We ran r²SCAN+rVV10 with HSE06 band edges on an oxygen-for-arsenic substitution in Ca3AsCl3 (Pm-3m, #221) (in the growth environment that most promotes this defect) and found that its formation energy at the VBM for charge state +1 is -0.11 eV. When KScGe2O6 (C2/c, #15) is calculated with DFT-r2SCAN, the net spin moment is 0.00 μB per atom. When TaCo4Al5 (P4/mmm, #123) (-0.5% (001) biaxial strain) is calculated with MACE-MPA-0 (machine-learned potential), the atomic volume is 12.5 Å³/atom. We ran EAM (force field) on PtCo3 (Pm-3m, #221) and found that its VRH Poisson's ratio is 0.371, its polycrystalline longitudinal elastic wave velocity v_l is 4.522 km s⁻¹, its transverse elastic wave velocity in the polycrystal is 2.049 km s⁻¹ and its elastic-constant Debye temperature T_D is 301.6 K. When In3GaAs4 (Pmm2) is calculated with DFT-r2SCAN, the minimum optical phonon frequency ω_min at the Γ point (imaginary modes negative) is 51.24 cm⁻¹, the average lattice thermal conductivity at 300 K is 16.68 W/m-K and the orientation-averaged phonon thermal conductivity at 300 K for isotopically pure material is 16.72 W/m-K. Measurements on Ga0.25In0.75As (alloy, F-43m) find a thermal conductivity of 0.08 W/(cm K) (polycrystal, 300 K). We ran DFT-r2SCAN on GeTa2O6 (Cc) (at 600 K) and found that its lattice thermal conductivity is 3.0 W/m-K, its κ_L (isotopically pure) is 3.0 W/m-K, its lattice thermal conductivity at a crystallite size of 100 nm is 2.4 W/m-K, its lattice heat diffusivity is 1.0 mm²/s, its constant-volume heat capacity is 3.03 MJ/(m³ K) and its mode-heat-capacity-weighted average anharmonic linewidth as a percentage of frequency is 5.2. When PdCuGa4 (I4/mcm, #140) is calculated with DFT-r2SCAN, the product of resistivity and electron mean free path along the least favourable axis is 9.75 ×10⁻¹⁶ Ω m². We ran DFT-r2SCAN on Ba3GeO4 (Pmn2_1, #31) and found that its bulk modulus of elasticity is 37.1 GPa. We ran DFT-r2SCAN on a silicon–carbon defect pair (Si_C–C_i) in 4H-SiC (remark: Si_C–C_i(+4) has rearranged away from the named sites; Si_C–C_i(+4) may not be converged; Si_C–C_i(+2) has rearranged away from the named sites) and found that its (+4/+2) CTL above the VBM is 0.75 eV. When CeMoO4Br (Pc, #7) is calculated with r²SCAN+U, the electron DOS mass m_de is 6.9 m0, the electron effective density of states (Nc) at 300 K is 4.5e+20 cm^-3, the energy offset of the next same-spin conduction band is 0.01 eV, the energy separation to the opposite-spin conduction band minimum is 0.00 eV, the hole density-of-states effective mass is 17 m0 and the effective density of states for holes at T = 300 K is 1.7e+21 cm^-3. We ran DFT-HSE06 on chalcopyrite MgSiP2 and found that its calculated direct gap E_g^dir is 1.96 eV. In experiments on it, the band gap is 2.34 eV (chalcopyrite, UV-vis-NIR transmittance). We ran DFT-r2SCAN on Ta4AlC3 MAX phase and found that its bulk modulus B_0 is 249 GPa. When it is measured, the bulk modulus is 260 GPa. We ran DFT-PBEsol on FeS (P-6m2, #187) (remark: not the ground state) and found that its polycrystalline longitudinal elastic wave velocity v_l is 5.499 km s⁻¹, its transverse elastic wave velocity in the polycrystal is 3.009 km s⁻¹ and its elastic-constant Debye temperature T_D is 427.9 K. Experimentally, FeS (P4/nmm) has a Debye temperature of 253.7 K (single crystal, calorimetric, T^3 term of heat capacity). We ran r²SCAN+rVV10 on K2BeSnS4 (I-4, #82) and found that its nearest-neighbour Be–S distance is 2.13 Å, its nearest-neighbour Sn–S distance is 2.41 Å and its nearest-neighbour K–S distance is 3.11 Å. When Y2Ag2ZrSnS8 (C2/m, #12) is calculated with DFT-HSE06, the atomic volume is 23.8 Å³/atom. When Cu2InGa2 (P63/mmc) is calculated with DFT-r2SCAN, the Re ε_r at 633 nm wavelength is -20 and the imaginary dielectric function ε_2(633 nm) is 29. When R-3m RbLaO2 (10-14) on F-43m SiGe (110) is calculated with r²SCAN+rVV10 with HSE06 band edges, the barrier height for holes going from RbLaO2 to SiGe is -1.73 eV and the barrier height for electrons going from SiGe to RbLaO2 is 2.00 eV. We ran DFT-r2SCAN on Pd5SnTe (P4/mmm) and found that its product of resistivity and electron mean free path along the least favourable axis is 12.5 ×10⁻¹⁶ Ω m². We ran r²SCAN+rVV10 shifted to the HSE06 gap on NaCl5 (Cm) and found that its calculated offset of the absorption onset above the band gap is 0.25 eV, its direct absorption onset at α = 10 μm⁻¹ is 3.97 eV, its optical absorption coefficient for vertical transitions at a wavelength of 589 nm is 0.00 per μm and its theoretical maximum power conversion efficiency of a 0.5 μm thick solar cell from direct absorption is 1.6 %. We ran r²SCAN+U on Ba4Mn3CmO12 (C2/m, #12) and found that its total magnetic moment is 0.00 μB per formula unit. We ran DFT-r2SCAN on Ca3Au2Sn (P4/mmm, #123) and found that its lightness (L*) is 81, its a* value is 9, its colour coordinate b* is 11 and its metric chroma C*_ab is 14. When Pb2InGeS5 (Cmc2_1, #36) is calculated with DFT-r2SCAN, the Ge 4s electron count per atom (filled states) is 1.4, the mean energy of the filled germanium 4s states measured from the Fermi level is -9.74 eV, the Ge 4p electron count per atom (filled states) is 2.1, the S 3p electron count per atom (filled states) is 4.6 and the mean energy of the filled sulfur 3p states measured from the Fermi level is -4.04 eV. When Y28.1Al5.8Hf5.1O61 glass is calculated with r²SCAN+rVV10 (remark: a learned potential made the glass), the mass density ρ_m is 5.60 g/cm3. When KLaSe4 (P4/nbm, #125) is calculated with r²SCAN+rVV10, the mean net atomic charge of K from Bader analysis is 0.81 e, the mean net atomic charge of La from Bader analysis is 1.81 e and the mean net atomic charge of Se from Bader analysis is -0.66 e. When C14H18N4O2 (P-1, #2) is calculated with DFT-HSE06, the calculated direct gap E_g^dir is 2.81 eV and the calculated band-gap energy (incl. SOC) is 2.77 eV. When CaPd6In (P-6m2, #187) is calculated with DFT-r2SCAN, the mean atoms-in-molecules (AIM) basin volume for Ca is 11.2 Å³, the mean atoms-in-molecules (AIM) basin volume for Pd is 17.6 Å³ and the mean atoms-in-molecules (AIM) basin volume for In is 15.3 Å³. We ran DFT-r2SCAN on TiTa3Ga2C2 (P3m1, #156) and found that its product of resistivity and electron mean free path along the least favourable axis is 28.7 ×10⁻¹⁶ Ω m². When W4MoS6Te4 (Cm, #8) is calculated with rVV10, the E_f is -0.53 eV per atom. We ran r²SCANh on BaTiSi3O9 (P-6c2) and found that its calculated direct gap E_g^dir is 4.72 eV. When LiBa2Si3 (Fddd) is calculated with HSE06 + SOC, the intrinsic carrier concentration n_i at T = 300 K is 1e+17 cm^-3, the intrinsic carrier concentration n_i at T = 600 K is 9.3e+18 cm^-3 and the intrinsic carrier concentration n_i at T = 900 K is 5.5e+19 cm^-3. We ran DFT-r2SCAN on VFeSi (Amm2, #38) and found that its 44 component of the elastic stiffness tensor in Voigt notation is 108 GPa, its 55 component of the elastic stiffness tensor in Voigt notation is 144 GPa and its 66 component of the elastic stiffness tensor in Voigt notation is 145 GPa. We ran r²SCAN+rVV10 on Rb2TeBr2Cl4 (I4/m) and found that its energy above the convex hull is 3 meV/atom, its atomization energy per atom is 2.81 eV per atom, its crystallographic density D_x is 3.58 g/cm3 and its formation energy with SOC is -1.425 eV per atom.